Calculated properties

Co$_6$Nb$_2$Ta$_5$ (R$\bar{3}$m) by HSE06 hybrid DFT (remark: doubtful: it includes the strain energy of another functional's geometry) => energy of formation 0.07 eV/atom
Sc$_5$SiTe$_4$ (I4/m) by r²SCAN+rVV10 => energy of formation -1.26 eV/atom
C12H12F6N4Si (P-1) by r²SCAN+rVV10 => energy of formation -0.73 eV/atom
PbFe$_7$(SO$_4$)$_8$(OH)$_7$·H$_2$O (P1) by r²SCAN+U+rVV10 => energy of formation -1.48 eV/atom
Hf2Ti2Al3 (P6/mmm) by mBEEF => energy of formation -0.33 eV/atom
Mo$_2$Se$_5$TeZr (P3m1) by MACE-MPA-0 (machine-learned potential) (remark: doubtful: it includes the strain energy of another functional's geometry) => energy of formation -0.63 eV/atom
LiMn$_2$O$_4$ (Imma) by r²SCAN+U => energy of formation -2.07 eV/atom; vs experimental value: LiMn2O4 (Fd-3m): formation enthalpy -1381 kJ/mol (298 K)
Ga$_3$PdSr$_2$ (P$\bar{6}$m2) by r2SCAN meta-GGA => energy of formation -0.63 eV/atom
Pd$_6$TeTi (P4/mmm) by r2SCAN meta-GGA => energy of formation -0.42 eV/atom
CdCl$_6$CsIn (P312) by SCAN (remark: doubtful: it includes the strain energy of another functional's geometry) => energy of formation -1.62 eV/atom
Al$_4$Cu$_2$Rh (Cmmm) by r2SCAN meta-GGA => energy of formation -0.53 eV/atom
Cu$_3$F$_{12}$K$_2$Rh (C2) by r2SCAN meta-GGA => energy of formation -2.11 eV/atom